Computed values

Ba2LaInTe5 (space group Cmc21) was studied in r2SCAN+rVV10, where its V/N equals 37.4 A^3/atom.
Within r2SCAN+rVV10, tetragonal SrHBr(001) on cubic PbS(100) is found to have a work of separation of 0.337 J/m^2, a shortest interatomic distance across the interface of 3.21 Å and a potential step due to the interface dipole of 0.0474 eV.
Within HSE06 hybrid DFT, L12 trinickel aluminide is found to have a calculated band gap of 0.00 eV. In the lab, it shows a band gap of 0 eV (Cu3Au type, a metal, no gap).
Within r2SCAN+rVV10, C12H18Cl3NO2Si2Ti (space group P-1) is found to have a VB1–VB2 splitting of 0.03 eV.
Within r2SCAN meta-GGA, Y4MgIn3 (space group I4/mmm) is found to have a 4d-projected local density of states at the Fermi level per eV per yttrium atom of 0.81, a 5s-projected local density of states at the Fermi level per eV per indium atom of 0.024 and a 5p-projected local density of states at the Fermi level per eV per indium atom of 0.19.
Within HSE06 + spin-orbit coupling, electrons in SrCaMgF6 (space group P-31c) is found to have a (PF/τ)_max (300 K) of 3.0 ×10¹⁰ W/(m K² s) and a (PF/τ)_max (900 K) of 17 ×10¹⁰ W/(m K² s).
platinum (Pt) (space group Cmcm) was studied in DFT-LDA, where its frequency of the lowest Γ-point optical mode (negative values denote imaginary frequencies) equals -50.86 cm^-1.
SrRu4P3 (space group P4/mmm) was studied in r2SCAN meta-GGA, where its average Bader volume of Sr equals 18.3 Å3, its average Bader volume of Ru equals 16.1 Å3 and its average Bader volume of P equals 16.8 Å3.
Y3PdCd3Ge2 (space group P-62m) was studied in r2SCAN meta-GGA, where its average Bader volume of Y equals 16.6 Å3, its average Bader volume of Pd equals 23.4 Å3, its average Bader volume of Cd equals 22.0 Å3 and its average Bader volume of Ge equals 28.3 Å3.
Within r2SCAN+rVV10 shifted to the HSE06 gap, C12H16B2Mg (space group P21/c) is found to have a static index of refraction (electronic only) of 1.74, an electronic dielectric constant of 3.04, a refractive index at a wavelength of 589 nm of 1.79, a long-wavelength birefringence of 0.136, a Δn(589 nm) of 0.152 and a constringence of 22.
ErYMgS4 (space group Imma) was studied in r2SCAN meta-GGA (remark: 4f levels left out), where its E_above_hull equals 5 meV atom⁻¹ and its density equals 3.98 g cm⁻³.
Zr4AgAuC2 (space group Amm2) was studied in r2SCAN meta-GGA, where its Ag-site V_zz equals 7.13 ×10²¹ V/m² and its (V_xx − V_yy)/V_zz at the Ag site equals 0.60.
Sc2BiTe (space group P63/mmc) was studied in r2SCAN+rVV10, where its bulk modulus K equals 68 GPa.
Within HSE06 + spin-orbit coupling, electron carriers in GeP2S6 (space group R3) is found to have a S at carrier concentration 1e+18 cm⁻³ and T = 600 K of -595 μV/K, a S at carrier concentration 1e+19 cm⁻³ and T = 600 K of -402 μV/K, a S at carrier concentration 1e+20 cm⁻³ and T = 600 K of -243 μV/K and a S at carrier concentration 1e+21 cm⁻³ and T = 600 K of -116 μV/K.
Within r2SCAN with HSE06 band edges, a K dopant on a Ba site (K_Ba) in benitoite-type BaSnSi3O9 (in the growth regime where the defect forms most readily) (remark: further charges may be stable) is found to have a defect formation energy with E_F halfway between the VBM and CBM of 0.27 eV.
Hf2Sn (space group I4/mcm) was studied in HSE06 hybrid DFT, where its V/N equals 22.2 A^3/atom.
A F dopant on an O site (F_O) in alpha-platinum(IV) oxide (space group P63mc) (2a (0, 0, 0.11)) was studied in DD-RSH-CAM, where its E(+1/0) - E_VBM equals 1.64 eV and its donor ionization energy (+1/0) equals 1.94 eV.
Within r2SCAN meta-GGA, the (10-2) surface of Ca4Ta2O9 (space group P21/c) (ending in Ca2O over O, from the bulk band edges) is found to have a surface ionization potential (IP) of 5.19 eV.
Within r2SCAN meta-GGA, AuBe5-type UNi5 is found to have a U-site V_zz of 0.00 ×10²¹ V/m².
Within r2SCAN meta-GGA, Ca2Mg3Ag (space group P63/mmc) is found to have a Ca-site V_zz of 0.15 ×10²¹ V/m², a (V_xx − V_yy)/V_zz at the Ca site of 0.00, an absolute value of the nuclear quadrupole coupling constant of calcium of 0.147 MHz, a highest ν_NQR(Ca) of 0.032 MHz, a Mg-site V_zz of -0.20 ×10²¹ V/m² and a (V_xx − V_yy)/V_zz at the Mg site of 0.70.
Within r2SCAN meta-GGA, the (101) surface plane of SrAg2GeSi (space group I4mm) (top layer Ag, then Ge) is found to have a work function of 4.66 eV.
Within r2SCAN meta-GGA, Mg31ZnO32 (space group Pm-3m) is found to have an average on-site IFC (Mg) of 193 N/m, an average on-site IFC (Zn) of 154 N/m and an average on-site IFC (O) of 200 N/m.
Ti3VIr2 (space group P-3m1) was studied in r2SCAN meta-GGA, where its density of states at the Fermi level equals 0.61 per eV per atom.
a GaN channel with an Al0.7Hf0.3ON0.43 dielectric was studied in r2SCAN with hybrid band edges (remark: a learned potential made the glass), where its valence band discontinuity (hole barrier) equals 0.337 eV.
a GaN channel with a Hf0.5Ti0.5O1.71N0.19 dielectric was studied in r2SCAN with hybrid band edges (remark: a learned potential made the glass), where its valence band discontinuity (hole barrier) equals 0.324 eV.
Within r2SCAN meta-GGA, CrSiPO (space group P4/nmm) is found to have a plasma energy of 4.53 eV, a root-mean-square Fermi velocity of 8.99 ×10⁵ m/s, a product of resistivity and mean free path of 25.8 ×10⁻¹⁶ Ω m², a lowest free-carrier plasma energy of 0.32 eV, a maximum Drude plasma frequency of 5.54 eV and a product of resistivity and electron mean free path along the most favourable axis of 17.3 ×10⁻¹⁶ Ω m².
Sr2MgGa3 (space group Fmmm) was studied in r2SCAN meta-GGA, where its 4d-projected local density of states at the Fermi level per eV per strontium atom equals 0.44, its 4s-projected local density of states at the Fermi level per eV per gallium atom equals 0.011 and its 4p-projected local density of states at the Fermi level per eV per gallium atom equals 0.42.
Within r2SCAN+U, the (110) surface plane of Rb2NaCoF6 (space group Immm) (top layer NaCoF4, then F, from the bulk band edges) is found to have a surface ionization potential (IP) of 7.66 eV.
Within r2SCAN meta-GGA, strontium germanate (SrGeO3) (space group C2/c) is found to have a modulus of rigidity (G) of 36.3 GPa, a Young's modulus of 95.2 GPa, a ν of 0.31, a density of 4.59 g cm⁻³, a bulk modulus of 82.4 GPa and a universal anisotropy of 1.3. In the lab, SrGeO3 (Pm-3m) shows a bulk modulus of 194 GPa (powder X-ray diffraction in a diamond anvil cell). In the lab, SrGeO3 (triclinic, P-1) shows a density of 4.47 g/cm³ (direct density measurement).
Within DFT (PBEsol), KTlCl4 (space group I41/a) is found to have a calculated band gap of 2.31 eV.
dolomite-type barium titanium borate (space group R-3) was studied in Boltzmann equation in r2SCAN, where its wave-like tunneling fraction of the lattice thermal conductivity at room temperature from the Boltzmann transport equation with r2SCAN equals 17.76 %, its ratio of the largest to the smallest principal lattice thermal conductivity at room temperature calculated with r2SCAN equals 3.75, its lattice thermal conductivity along the least conductive direction at room temperature (r2SCAN) equals 0.97 W/m·K, its mean relative phonon linewidth at room temperature (r2SCAN) equals 4.8 % and its average κ_L at room temperature (BTE, r2SCAN) equals 2.74 W/m·K.
Cu2CdGeTeS3 (space group Cm) was studied in r2SCAN + spin-orbit coupling (remark: The undoped crystal's own electrons and holes change the coefficient by 10 μV/K or more up to 10¹⁸ per cm³ at 600 K and up to 10¹⁹ at 900 K, and the second set's often at heavier doping and lower temperature too. Those values, of which some even have their sign reversed, hang on the gap, and on giving electrons and holes the same relaxation time. r2SCAN usually makes a gap too narrow. HSE06 gives these bands a gap of 1.17 eV), where its zero-doping Seebeck coefficient at room temperature in the third most conductive principal direction equals -805 μV/K, its zero-doping Seebeck coefficient at 600 K in the third most conductive principal direction equals -397 μV/K and its zero-doping Seebeck coefficient at 900 K in the third most conductive principal direction equals -268 μV/K.